Calculated properties

When a Ge(Ca) center in CaGeO₃ garnet (8c position, (x, y, z) = (0, 0, 0), growth chemical potentials minimizing the defect's E_form) is calculated with r²SCAN with HSE06 band edges, the formation energy with the Fermi level at midgap is -1.20 eV.

When cochromite (CoCr₂O₄) is calculated with DFT (r2SCAN), the Curie-Weiss temperature θCW is -366 K. As measured, it has a Curie-Weiss temperature of -600 K (on a bulk sample).

We ran SCAN on Mg2NiO4 (Imma) (remark: doubtful: it includes the strain energy of another functional's geometry) and found that its formation energy is -2.18 eV per atom.

When BaAgInSe₃ (P2₁/m) is calculated with r²SCAN + spin-orbit coupling (remark: The undoped crystal's own electrons and holes change the coefficient by 10 μV/K or more up to 10¹⁸ per cm³ at 900 K, and the second set's often at heavier doping and lower temperature too. Those values hang on the gap, and on giving electrons and holes the same relaxation time. r2SCAN usually makes a gap too narrow. HSE06 gives these bands a gap of 1.30 eV), the relaxation-time-normalized electrical conductivity of the undoped crystal along its most conductive axis at 600 K is 0.00089 ×10¹⁸ per Ω m s, the relaxation-time-normalized electrical conductivity of the undoped crystal along its most conductive axis at 900 K is 0.033 ×10¹⁸ per Ω m s, the electrical conductivity divided by relaxation time (undoped, second-best conducting axis, 600 K) is 0.00048 ×10¹⁸ per Ω m s, the electrical conductivity divided by relaxation time (undoped, second-best conducting axis, 900 K) is 0.013 ×10¹⁸ per Ω m s, the smallest eigenvalue of the σ/τ tensor at zero doping and 600 K is 0.00040 ×10¹⁸ per Ω m s and the smallest eigenvalue of the σ/τ tensor at zero doping and 900 K is 0.0097 ×10¹⁸ per Ω m s.

We ran DFT (r2SCAN) on Ho2Be2SiO7 (P-421m) (at 300 K) and found that its cutoff frequency for 50% of the phonon heat transport in 100 nm grains is 75 1/cm and its cutoff frequency for 90% of the phonon heat transport in 100 nm grains is 364 1/cm.

We ran DFT (r2SCAN) on CaCu₄Al₂ (I4/mmm) and found that its hyperbolic bandwidth is 0.00 eV and its average interband contribution to Im(ε) in the 800–2500 nm range is 40.

When Ba₂IrO₄ (I4₁/acd) is calculated with DFT (r2SCAN), the Vzz at the Ba nucleus is 3.47 ×10²¹ V/m², the Ba-site field-gradient asymmetry parameter is 0.07, the magnitude of the Ba quadrupole coupling constant is 19.8 MHz and the highest-frequency Ba NQR line is 9.92 MHz.

We ran hybrid DFT (HSE06) on NaFeTiTe₃ (P1̄) and found that its calculated direct band gap is 0.71 eV and its calculated E_gap with SO coupling is 0.63 eV.